First-principles data

r2SCAN meta-GGA predicts that the cesium actinium fluoride Cs₃AcF₇ (Cm) has a calculated energy gap of 0.5 eV.
r2SCAN with HSE06 band edges gives an aluminum-for-beryllium substitution in Be₂TeSe (I-42d) an unpaired electron number in the q = +1 state of 0.00, an unpaired electron number in the q = 0 state of 1 and an unpaired electron number in the q = -1 state of 0.00.
r2SCAN meta-GGA predicts that Mg5Pd2Pt (Pbam) has an average volume of magnesium atoms by Bader partitioning of 6.1 Å³, an average volume of palladium atoms by Bader partitioning of 33.7 Å³ and an average volume of platinum atoms by Bader partitioning of 37.1 Å³.
DFT (PBEsol) gives gallium(III) oxide (Ga₂O₃) (R-3) an atomic volume of 10 A^3/atom. When Ga2O3 (C2/m) is measured, the volume is 10.44 Å³/atom (273 K, diffraction).
r2SCAN meta-GGA predicts that Na3TcN3 (P21/c) has an energy above the convex hull of 0.0 meV per atom, an atomization energy per atom of 3.80 eV atom⁻¹ and a volumetric mass density of 3.34 g/cm³.
r2SCAN meta-GGA gives the titanium vanadium sulfide Ti₃VS₆ (R-3) a bulk modulus B of 67.7 GPa.
r2SCAN+rVV10 gives ZrHSCl (R3m) an average electron effective mass of 1.40 mₑ.
r2SCAN+rVV10 predicts that BaSbBr (P2₁/m) (calculated at 300 K) (remark: metallic, and in good metals electrons carry most of the heat; the lattice part leaves out scattering by electrons, so may be too high) has a κL of 2.8 W m⁻¹ K⁻¹, a lattice thermal conductivity κ_pure of isotopically pure material of 2.8 W m⁻¹ K⁻¹, a polycrystalline lattice thermal conductivity (100 nm grain size) of 2.2 W m⁻¹ K⁻¹, a lattice component of thermal diffusivity of 2.3 mm²/s, a constant-volume heat capacity of 1.20 MJ/(m³ K) and a heat-capacity-weighted relative anharmonic linewidth (% of phonon frequency) of 1.2.
DFT (PBEsol) gives CoVO4 (Cmmm) an atomic volume of 9 A^3/atom.
HSE06 + spin-orbit coupling predicts that electrons in Bi5CuS8 (C2) has a thermoelectric power (TEP) at 600 K with doping of 1e+18 per cubic centimetre of -210 uV/K, a thermoelectric power (TEP) at 600 K with doping of 1e+19 per cubic centimetre of -241 uV/K and a thermoelectric power (TEP) at 600 K with doping of 1e+20 per cubic centimetre of -85 uV/K.
DFT-LDA gives the barium gold silicide Ba₂AuSi (R3m) a N(E) within ~0.2 eV of EF of 0.689 states/eV per atom and an avg. Fermi velocity vF of 3.525 10⁵ m/s.
DFT (PBEsol) predicts that the strontium silver arsenide Sr₂AgAs (R-3m) has a lowest q = 0 optical phonon frequency ν_opt (minus sign if imaginary) of 63.78 1/cm, a mean phonon thermal conductivity κph at a temperature of 300 K of 0.848 W m⁻¹ K⁻¹, a lattice contribution to the thermal conductivity normal to the c axis at 300 K of 0.912 W m⁻¹ K⁻¹, a c-axis lattice thermal conductivity at 300 K of 0.721 W m⁻¹ K⁻¹ and a directionally averaged lattice thermal conductivity at 300 K without isotope scattering of 0.849 W m⁻¹ K⁻¹.
SevenNet-0 (machine-learned potential) gives MgPt₂In intermetallic (Fm-3m) a lowest q = 0 optical phonon frequency ν_opt (minus sign if imaginary) of 55.74 1/cm.
r2SCAN meta-GGA gives Ca₃Mg₄Ga₄ intermetallic (Immm) a free-carrier plasma frequency of 3.9 eV, a square root of the mean-square Fermi velocity of 0.49 ×10⁶ m/s, a Fermi-level density of states g(EF) summed over spin of 0.57 per eV per atom, an electron-phonon coupling strength of 0.43, a transport e-ph coupling strength (λtr) of 0.45 and an energy below which phonons contribute 50% of the transport coupling constant λtr of 13 meV.
r2SCAN meta-GGA predicts that the barium protactinium zirconium oxide Ba₂PaZrO₆ (P4/mmm) has a magnetization of 0.057 T and a spin polarization P at the Fermi energy of 89 %.
r2SCAN meta-GGA gives VPt₃ intermetallic (Pm-3m) (-1% uniaxial strain parallel to [111]) a lowest q = 0 optical phonon frequency ν_opt (minus sign if imaginary) of 114.0 1/cm.